First-principles data

- Sb2SeTe2, neutral point defect Te_Se in a sheet, calculated in a cell of 20 atoms: LAK (remark: doubtful) ionization potential (IP) 5.12 eV
- HoInSe2 (space group R-3m): r2SCAN+rVV10 shifted to the HSE06 gap (remark: 4f levels left out) computed excess of the optical onset over the energy gap 1.05 eV, photon energy hν at the 10 per micron onset of direct absorption 2.70 eV, direct-transition absorption coefficient α(589 nm) 0.23 per μm, theoretical maximum power conversion efficiency of a 0.5 μm thick solar cell from direct absorption 8.3 %
- Fm-3m ZrO2(111) on P63/mmc MoS2(0001): r2SCAN+rVV10 with HSE06 band edges valence band offset ΔE_v (positive if lower in the substrate) -2.04 eV, conduction band offset ΔE_c (positive if lower in the substrate) 1.51 eV
- SiTe2 (space group I-42d), temperature: 300: r²SCAN highest principal lattice thermal conductivity (LTC) at 300 K from an r2SCAN phonon BTE calculation 3.60 W m-1 K-1, average lattice thermal conductivity κ_L at 300 K without isotope scattering (Boltzmann transport equation, r2SCAN) 3.37 W m-1 K-1, four-phonon scattering fraction for heat-carrying modes at 300 K from the Boltzmann transport equation with r2SCAN 10.3 %, phonon MFP at 50% of cumulative κ_L at 300 K from the Boltzmann transport equation with r2SCAN 31.3 nm, r2SCAN-BTE κ_l ∥ a at 300 K 3.09 W m-1 K-1, phonon thermal conductivity along b at 300 K from r²SCAN Boltzmann transport calculations 3.09 W m-1 K-1
- LuAgSe2 (space group P212121), at 300 K: r²SCAN frequency at 50% cumulative lattice thermal conductivity 20 cm-1, frequency at 90% cumulative lattice thermal conductivity 76 cm-1
- Co2Zn2CdSn (space group Amm2): MACE-MPA-0 (machine-learned potential) (remark: without LO-TO splitting) highest-frequency Γ mode without LO–TO splitting 242 cm-1
- orthorhombic Co2O3 (space group Pbcn): r²SCAN average volume per atom 8.2 Å3/atom
- monoclinic CuGa(SO4)2 (space group C2/m): r²SCAN conduction-band Fröhlich electron–phonon coupling constant 2.67, electron polaron stabilization energy 148 meV, polaron mass for electrons 0.94 m0, Fröhlich electron-phonon coupling parameter for holes 12.4, effective longitudinal optical phonon frequency 54 meV
- HgZnS2 (space group P-4m2), (112) surface, ending in S over HgZn, from the bulk band edges: HSE06 surface ionization potential (IP) 6.26 eV
- orthorhombic RbPbPS4 (space group P212121): HSE06 computed smallest valence-to-conduction band separation at the same k-point 3.32 eV, computed fundamental gap including spin–orbit effects 2.87 eV, computed minimum vertical band gap in the presence of SOC 2.98 eV
- orthorhombic TlBa3I2 (space group Immm): r2SCAN+rVV10 imaginary part of the dielectric constant due to interband transitions at 0.5 eV 13, imaginary part of the dielectric constant due to interband transitions at 0.75 eV 11, imaginary part of the dielectric constant due to interband transitions at 1 eV 8.9, imaginary part of the dielectric constant due to interband transitions at 1.25 eV 8.5, imaginary part of the dielectric constant due to interband transitions at 1.5 eV 7.9, imaginary part of the dielectric constant due to interband transitions at 2 eV 6.7
- Ba3YMnS6 (space group R-3c): r2SCAN+rVV10 mean atoms-in-molecules (AIM) charge on Ba 1.48 e, mean atoms-in-molecules (AIM) charge on Y 1.99 e, mean atoms-in-molecules (AIM) charge on Mn 1.32 e, mean atoms-in-molecules (AIM) charge on S -1.29 e
- thiospinel FeNi2S4: SevenNet-l3i5 (machine-learned potential) formation energy from the elements -0.39 eV per atom
- tetragonal Sr2CoIrSi2 (space group P-4m2): r2SCAN+rVV10 modulus of rigidity 33.7 GPa, Young's modulus 80.2 GPa, transverse contraction ratio 0.19, volumetric mass density 5.69 g cm⁻³, bulk modulus 31.9 GPa, universal elastic anisotropy (A_U) 2.8
- B1 LaP, vanadium at the La position: r2SCAN+rVV10 with HSE06 band edges (remark: further charges may be stable) transition level ε(2+/+) measured from the VBM 0.06 eV, transition level ε(2+/+) measured down from the CBM 0.07 eV
- Cd2Sn2As3P (space group C2): r2SCAN+rVV10 r2SCAN-BTE κ_l ∥ a at 300 K 8.61 W m-1 K-1, phonon thermal conductivity along b at 300 K from r²SCAN Boltzmann transport calculations 8.38 W m-1 K-1, c-axis lattice thermal conductivity at 300 K from the Boltzmann transport equation with r2SCAN 7.95 W m-1 K-1, phonon MFP at 50% of cumulative κ_L at 300 K from the Boltzmann transport equation with r2SCAN 246.3 nm, average lattice thermal conductivity κ_L at 300 K without isotope scattering (Boltzmann transport equation, r2SCAN) 8.44 W m-1 K-1, four-phonon scattering fraction for heat-carrying modes at 300 K from the Boltzmann transport equation with r2SCAN 19.0 %
- K3MoO(SH)S3 (space group Pmn21): HSE06 high-frequency dielectric constant 3.42, refractive index n 1.85, birefringence 0.120, reflectivity below the band gap 0.089, electronic polarizability volume 25.7 Å³ per formula unit
- UPAs (space group P4/nmm), (100) surface, 5.7 Å film: PBEsol average distance from each atom to its closest neighbor 2.652 Å, z_max − z_min of the slab's atomic positions 3.836 Å, minimum interatomic distance 2.611 Å
- orthorhombic Y6CoZn5 (space group Immm): r²SCAN electric field gradient V_zz at Co 0.40 ×10²¹ V/m², EFG asymmetry (Co) 0.97, Co quadrupolar coupling constant C_Q (absolute value) 4.05 MHz, highest ν_NQR(Co) 0.781 MHz
- monoclinic LaTiSbO6 (space group P2/m): r²SCAN computed smallest valence-to-conduction band separation at the same k-point 3.15 eV
- double perovskite Ba2NiMoO6 (space group Fm-3m): HSE06 maximum local moment m_max 1.74 μ_B, μ_0M 0.00 T, ferromagnetic stabilization energy relative to the lowest competing magnetic order -12 meV per magnetic atom [expt.: ordered moment 2.04 μB (for Ni, neutron powder diffraction)]
- SrCdGa4O8 (space group Imm2): r²SCAN electron effective mass along [010] 0.30 m0, effective mass of electrons along the crystallographic c axis 0.31 m0, electron effective mass along the a axis 0.32 m0
- monoclinic Rb2NpPuS4 (space group P2/m): r2SCAN+rVV10 average volume per atom 28.5 Å3/atom
- tetragonal Tl2SbOF5 (space group I4mm): r2SCAN+rVV10 E_exf 53.1 meV Å⁻², E_exfoliation 198 meV/atom, rigid-layer exfoliation energy 115.6 meV Å⁻², vacuum potential jump across the isolated layer 3.30 eV, monolayer thickness t (top to bottom atomic plane) 3.73 Å
- tetragonal BaGa4Sb2O12 (space group I4/m): r²SCAN formation energy from the elements -2.09 eV per atom
- cubic InRh4Te8 (space group F-43m): r2SCAN+rVV10 DOS at the Fermi level (SOC included) 0.34 per eV per atom
- monoclinic NaCrGe2O6 (space group C2/c), for T = 300 K: r2SCAN+U lattice thermal conductivity along the a axis within a single 100 nm grain 2.8 W m-1 K-1, lattice contribution to the thermal conductivity along b within one grain of size 100 nm 3.0 W m-1 K-1, κ_L ∥ c (within one 100 nm grain) 4.7 W m-1 K-1
- orthorhombic KPdPuS3 (space group Cmcm): r²SCAN electric field gradient V_zz at K 0.73 ×10²¹ V/m², EFG asymmetry (K) 0.36, K quadrupolar coupling constant C_Q (absolute value) 1.06 MHz, highest ν_NQR(K) 0.541 MHz
- tetragonal AgCd2AlTe4 (space group I-42m), point defect V_Ag: DD-RSH-CAM transition level ε(0/−) measured from the VBM 0.06 eV, transition level ε(0/−) measured down from the CBM 2.17 eV
- orthorhombic Sr2AuF6 (space group Cmce): r²SCAN specific isochoric heat capacity c_v at T = 298 K 0.416 kJ/(kg K)
- La2PdPtAl2 (space group Pmc21): r²SCAN imaginary part of the dielectric constant due to interband transitions at 0.5 eV 59, imaginary part of the dielectric constant due to interband transitions at 0.75 eV 49, imaginary part of the dielectric constant due to interband transitions at 1 eV 45, imaginary part of the dielectric constant due to interband transitions at 1.25 eV 39, imaginary part of the dielectric constant due to interband transitions at 1.5 eV 29, imaginary part of the dielectric constant due to interband transitions at 2 eV 17
- cubic Zn4P6ON12 (space group I-43m), point defect N_i: HSE06 transition level ε(+/0) measured from the VBM 1.27 eV, transition level ε(+/0) measured down from the CBM 3.36 eV, transition level ε(0/−) measured from the VBM 3.25 eV, transition level ε(0/−) measured down from the CBM 1.38 eV